DFT results

r2SCAN gives ScVMn₄ in R3m a hull distance of 119 meV atom⁻¹, an atomisation energy per atom of 3.63 eV atom⁻¹, a N(E_F) of 0.69 per eV per atom, a bare Sommerfeld coefficient of 9.72 mJ/(mol K²) and a density of 5.65 g/cc. r2SCAN gives MgAl₂O₄ in P3m1 a phonon entropy at 50 K of 1.4 J/(mol K), a phonon entropy at 100 K of 8.4 J/(mol K), a phonon entropy at 200 K of 41.3 J/(mol K), a phonon entropy at 298 K of 79.8 J/(mol K), a phonon entropy at 600 K of 175.7 J/(mol K) and a phonon entropy at 1000 K of 259.0 J/(mol K). In experiments on MgAl2O4 (spinel, Fd-3m), the standard entropy is 80.63 J/(mol K) (298 K, calorimetry). PBEsol+DMFT predicts that LaCoSi₃ in I4mm has a Sommerfeld constant of 4.925 mJ/(mol K²). PBEsol+DMFT predicts that RuPdNi₂ in P4/mmm (constrained to the MnPdNi₂ lattice) has a Sommerfeld constant of 24.328 mJ/(mol K²). PBEsol+DMFT predicts that PdPtBi2O8 in P2/m has a Sommerfeld constant of 11.87 mJ/(mol K²). r2SCAN predicts that W₇Cr in R-3m has a hull distance of 74 meV atom⁻¹, an atomisation energy per atom of 7.33 eV atom⁻¹, a N(E_F) of 0.42 per eV per atom, a bare Sommerfeld coefficient of 8.00 mJ/(mol K²), a density of 18.02 g/cc and a formation energy E_f calculated with spin–orbit coupling (SOC) of 0.078 eV atom⁻¹. PBEsol+DMFT predicts that the ZrCo₂P₂ (100) surface in I4/mmm (thickness t = 3.7 Å) has a Sommerfeld constant of 11.120 mJ/(mol K²). r2SCAN+rVV10, harmonic predicts that MgHf₉Ga₂Sb₄ in I-42m (element: Sb) has an upper-to-lower edge frequency ratio of the lowest phonon band gap (r2SCAN, 1 if no gap) of 1.08, a DFT-r2SCAN zero point energy of 25.9 meV atom⁻¹, a r2SCAN phonon entropy S_ph(298 K) of 608 J/(mol K), a centroid of the Sb-projected phonon DOS calculated with r2SCAN of 141 cm^-1, a mean force constant of Sb (r2SCAN) of 166 N/m and a square root of the one-axis MSD of antimony atoms at 0 K calculated with the r²SCAN functional of 0.0351 angstrom. PBEsol+DMFT predicts that ScCu2O4 in I41/a has a Sommerfeld constant of 28.021 mJ/(mol K²). r2SCAN gives Sr2CaPt2 in Immm a hull distance of 53 meV atom⁻¹, an atomisation energy per atom of 4.20 eV atom⁻¹, a N(E_F) of 0.37 per eV per atom, a bare Sommerfeld coefficient of 4.35 mJ/(mol K²), a density of 7.23 g/cc and a formation energy E_f calculated with spin–orbit coupling (SOC) of -0.748 eV atom⁻¹. r2SCAN predicts that BaRuOF₄ in Pbcm has a constant-volume heat capacity at 50 K of 35.7 J/(mol K), a constant-volume heat capacity at 100 K of 77.0 J/(mol K), a constant-volume heat capacity at 200 K of 124.6 J/(mol K), a constant-volume heat capacity at 298 K of 146.3 J/(mol K), a constant-volume heat capacity at 600 K of 165.9 J/(mol K) and a constant-volume heat capacity at 1000 K of 171.5 J/(mol K). r2SCAN predicts that Li₄Ba₃As₄ in Immm has a constant-volume heat capacity at 50 K of 94 J/(mol K), a constant-volume heat capacity at 100 K of 174 J/(mol K), a constant-volume heat capacity at 200 K of 236 J/(mol K), a constant-volume heat capacity at 298 K of 256 J/(mol K), a constant-volume heat capacity at 600 K of 270 J/(mol K) and a constant-volume heat capacity at 1000 K of 273 J/(mol K). r2SCAN predicts that PdSiSb in P2₁/c has a hull distance of 90 meV atom⁻¹, an atomisation energy per atom of 4.02 eV atom⁻¹, a N(E_F) of 0.07 per eV per atom, a bare Sommerfeld coefficient of 0.51 mJ/(mol K²), a density of 7.24 g/cc and a formation energy E_f calculated with spin–orbit coupling (SOC) of -0.251 eV atom⁻¹. r2SCAN gives Ca₂MnIr₃Ga₄ in P-4m2 a hull distance of 59 meV atom⁻¹, an atomisation energy per atom of 4.60 eV atom⁻¹, a N(E_F) of 0.46 per eV per atom, a bare Sommerfeld coefficient of 10.9 mJ/(mol K²), a density of 9.04 g/cc and a formation energy E_f calculated with spin–orbit coupling (SOC) of -0.576 eV atom⁻¹. r2SCAN+rVV10 gives amorphous Hf65Si22Y13 oxide (remark: a learned potential made the glass) a vibrational contribution to the entropy at 300 K of 2.30 k_B per atom and a zero-point energy of 74.8 meV atom⁻¹. PBEsol+DMFT predicts that WNi₂Al in P4/mmm has a Sommerfeld constant of 9.440 mJ/(mol K²). r2SCAN gives Mg₁₄CoSb in P-6m2 a hull distance of 114 meV atom⁻¹, an atomisation energy per atom of 1.92 eV atom⁻¹, a N(E_F) of 0.40 per eV per atom, a bare Sommerfeld coefficient of 15.0 mJ/(mol K²), a density of 2.52 g/cc and a formation energy E_f calculated with spin–orbit coupling (SOC) of 0.033 eV atom⁻¹. r2SCAN gives Ru5GaAl6 in Immm a hull distance of 8 meV atom⁻¹, an atomisation energy per atom of 5.36 eV atom⁻¹, a N(E_F) of 0.15 per eV per atom, a bare Sommerfeld coefficient of 4.2 mJ/(mol K²) and a density of 7.56 g/cc. PBEsol+DMFT predicts that NbZrTa₂Si₂ in Fmm2 has a Sommerfeld constant of 9.546 mJ/(mol K²). PBEsol+DMFT predicts that the Sc₃CoIn (10-10) surface in P6₃/mmc (thickness t = 5.9 Å) has a Sommerfeld constant of 17.865 mJ/(mol K²). PBEsol+DMFT gives Sr₂Ca₂NiCo₃ in Pmm2 ((1+1) SL) a Sommerfeld constant of 94.96 mJ/(mol K²). r2SCAN predicts that Sc₄IrPt₃ in Pmmm has a hull distance of 21 meV atom⁻¹, an atomisation energy per atom of 6.28 eV atom⁻¹, a N(E_F) of 0.49 per eV per atom, a bare Sommerfeld coefficient of 9.28 mJ/(mol K²), a density of 11.4 g/cc and a formation energy E_f calculated with spin–orbit coupling (SOC) of -1.223 eV atom⁻¹. r2SCAN predicts that Ag8Au4Bi in Pmm2 has a hull distance of 83 meV atom⁻¹, an atomisation energy per atom of 2.97 eV atom⁻¹, a N(E_F) of 0.27 per eV per atom, a bare Sommerfeld coefficient of 8.3 mJ/(mol K²), a density of 12.44 g/cc and a formation energy E_f calculated with spin–orbit coupling (SOC) of 0.025 eV atom⁻¹. PBEsol+DMFT gives TaRuSi in P2₁/m a Sommerfeld constant of 4.602 mJ/(mol K²). Experimentally, TaRuSi (Ima2) has a Sommerfeld coefficient of 7.86 mJ/(mol K²) (at low temperatures, from the heat capacity, on a polycrystal).